Simulation summary

Within r2SCAN meta-GGA, YRu2O6 (space group P-31m) is found to have a formation energy of -1.89 eV/atom.
Within PET-OMat-S (machine-learned potential), HfMoN (space group P3m1) is found to have a formation energy of -0.83 eV/atom.
SrPb2F6 (space group P-62m) was studied in HSE06 hybrid DFT, where its formation energy equals -2.92 eV/atom.
Fe2IrPd (space group P4/mmm) was studied in MACE-MPA-0 (machine-learned potential) (remark: not the ground state), where its formation energy equals -0.02 eV/atom.
Within r2SCAN meta-GGA, KAgZnF6 (space group R-3m) is found to have a formation energy of -2.07 eV/atom.
Within SevenNet-0 (machine-learned potential), AlGa2N2P (space group I-4m2) is found to have a formation energy of -0.51 eV/atom.
TaAgCo2 (space group P4/mmm) was studied in r2SCAN meta-GGA (remark: doubtful: it includes the strain energy of another functional's geometry), where its formation energy equals 0.24 eV/atom.
Within r²SCAN+U, Y2FeRuO7 (space group Imma) is found to have a formation energy of -2.62 eV/atom.
Within r2SCAN meta-GGA, ScTaN2 (space group I4_1/amd) is found to have a formation energy of -1.70 eV/atom.
Within DFT (PBEsol), HfZr2 (space group P6/mmm) is found to have a formation energy of -0.04 eV/atom.
BaRh2Pb3 (space group P6/mmm) was studied in r2SCAN meta-GGA, where its formation energy equals -0.20 eV/atom.
Within r2SCAN meta-GGA, SrSc2S4 (space group Pnma) is found to have a formation energy of -2.31 eV/atom.
Within DFT (PBEsol), Li4Ag2Te3 (space group P-3m1) is found to have a formation energy of -0.68 eV/atom.
LaFe3Si (space group P4/nmm) was studied in DFT (PBE), where its formation energy equals -0.29 eV/atom.
Within PET-OMAD-S (machine-learned potential), B2 PdIn is found to have a formation energy of -0.53 eV/atom. As measured, PdIn (Pm-3m) has a formation enthalpy of -122.8 kJ/mol (powder, 320 K, liquid-tin solution calorimetry).
ZrCu2Zn (space group Fm-3m) was studied in r²SCAN+rVV10, where its formation energy equals -0.25 eV/atom.
BaTi2As2O (space group P4/mmm) was studied in r2SCAN meta-GGA, where its formation energy equals -1.81 eV/atom.
Within DFT-LDA, TiAg (space group P-3m1) is found to have a formation energy of 0.02 eV/atom. In the lab, TiAg (P4/nmm) shows a formation enthalpy of -3.199 kJ/mol (powder, direct synthesis calorimetry).
Within r²SCAN+U+rVV10, RbFe2Cl6 (space group Fm-3m) is found to have a formation energy of -1.31 eV/atom.
Within DFT (PBE), NiNb3Se6 (space group P6_322) is found to have a formation energy of -0.79 eV/atom.
Na2Hg3PbBi4 (space group P4/mmm) was studied in r²SCAN+rVV10, where its formation energy equals -0.05 eV/atom.
Within r2SCAN meta-GGA, Ac2AgO4 (space group I4/mmm) is found to have a formation energy of -2.51 eV/atom.
Within r²SCAN+rVV10, LuO(OH) (space group P2_1/m) is found to have a formation energy of -2.89 eV/atom.
EuCd2Sb2 (space group P-3m1) was studied in r²SCAN+rVV10, where its formation energy equals -0.62 eV/atom.